Formula, Symmetry, Case, Method, Remark, Result, experimental value
Mo2WPt6Ni3, Cmmm, -, OFR2, doubtful: it includes the strain energy of another functional's geometry, formation enthalpy -0.22 eV per atom, -
vacancy-ordered double perovskite Rb2TeBr6, Fm-3m, -, optB86b-vdW, -, lattice parameter a 10.725 Å, a = 10.774 Å (synchrotron powder X-ray diffraction)
ZnGeAsP, #24, -, HSE06+D3, -, total magnetic moment per atom 0.00 μ_B/atom, -
Sc2TiB6, #191, -, DFT-r2SCAN, -, imaginary part of the dielectric constant due to interband transitions at 0.5 eV 34; imaginary part of the dielectric constant due to interband transitions at 0.75 eV 11; imaginary part of the dielectric constant due to interband transitions at 1 eV 4.7; imaginary part of the dielectric constant due to interband transitions at 1.25 eV 2.2; imaginary part of the dielectric constant due to interband transitions at 1.5 eV 2.6; imaginary part of the dielectric constant due to interband transitions at 2 eV 13, -
Ag3Sn2Ge3P6, I-43m, -, r2SCAN+rVV10, -, density 5.55 g/cm^3; energy relative to competing phases -19 meV/atom; crystal binding energy relative to isolated atoms 3.64 eV per atom, -
K2CdSnBr6, #146, -, r2SCAN+rVV10, -, minimum Cd–Br interatomic distance 2.75 Å; minimum Sn–Br interatomic distance 2.91 Å; minimum K–Br interatomic distance 3.24 Å, -
CaCl2-type CaBr2, -, -, r2SCAN+D3, -, formation enthalpy -2.31 eV per atom, formation enthalpy -683 kJ/mol (CaCl2 type)
CsNa2F3, Immm, "(010) surface, 6.9 Å film", DFT-r2SCAN, -, CBM depth below vacuum 0.62 eV, -
SrMgZnGe2, #119, -, DFT-r2SCAN, -, bulk modulus K 56 GPa, -
Na2Cr(CO3)(SO4), #11, -, r2SCAN+U, -, E above hull 136 meV/atom; density 2.66 g/cm^3, -
Cs2PdAs2, #63, -, r2SCAN+rVV10 shifted to the HSE06 gap, -, "refractive index na at 589 nm 3.08; RI at 589 nm (along b) 4.15; n (E ∥ c, λ = 589 nm) 4.83", -
AgAu3S2, #166, holes, HSE06 with spin–orbit coupling, -, "max. power factor/τ (Seebeck magnitude ≥ 100 μV/K, T = 300 K) 12 ×10¹⁰ W/(m K² s)", -
ZrPd5Zn, #123, -, DFT-r2SCAN, -, mean imaginary dielectric constant ε₂ due to interband transitions at wavelengths of 800 to 2500 nm 15, -
La2Cu2O5, #55, -, DFT-HSE06, -, magnitude of the largest Cu magnetic moment within atomic spheres 0.68 μB, -
CaLa2N2, #71, -, DFT-r2SCAN, -, saturation magnetization 0.067 T; spin polarization at the Fermi level -34 %, -
AlB2-type ZrB2, P6/mmm, +1.5% shear strain between [0001] and [1-100], DFT-r2SCAN, doubtful, direction-averaged Drude plasma frequency 4.588 eV, -
Ce7Ni3, #186, -, AM05, -, total magnetic moment per atom 0.00 μ_B/atom, -
Nd2Te4O11, #15, -, DFT-r2SCAN, -, hole effective mass perpendicular to the ab plane 1.1 m_e; hole effective mass along the b axis 3.0 m_e; hole mass along the a-axis 5.0 m_e, -
SrGeP2O8, #12, ε_biax = -2.4% in the (001) plane, DFT-PBEsol, -, optical transition energy (median) 11.73 eV; strain-induced change in total energy 11.10 meV/atom; ⟨σ∥⟩ (tension positive) -5.849 GPa, -
Zn3BeTe4, #215, Te_i defect, DFT-HSE06, -, E(+1/+2) - E_VBM 0.03 eV; E_CBM - E(+1/+2) 2.75 eV; E(0/+1) - E_VBM 0.30 eV; donor ionization energy (0/+1) 2.48 eV; E(-2/0) - E_VBM 2.10 eV; E_CBM - E(-2/0) 0.68 eV, -
SrAu2Zn9, I41/amd, -, DFT-r2SCAN, -, total magnetic moment per atom 0.00 μ_B/atom, -
SrAuIn, #189, -, DFT-r2SCAN, -, DOS at EF with SOC 0.54 per eV per atom, -
Ba2ZrSnO6, #225, temp. 300 K, DFT-r2SCAN, -, phonon thermal conductivity 8.7 W/m-K; isotopically pure lattice thermal conductivity 8.8 W/m-K; lattice thermal conductivity at a grain size of 100 nm 6.2 W/m-K; phonon thermal diffusivity 3.7 mm²/s; volumetric specific heat at constant volume 2.36 MJ/(m³ K); heat-capacity-weighted anharmonic linewidth (% of frequency) 1.8, -
ScIn5N6, #157, "C_N defect (site 2 of 3), site fraction 1/18", DFT-r2SCAN, -, net spin magnetization integrated over the cell 1 μB; largest local magnetic moment (spin contribution) 0.370 μB, -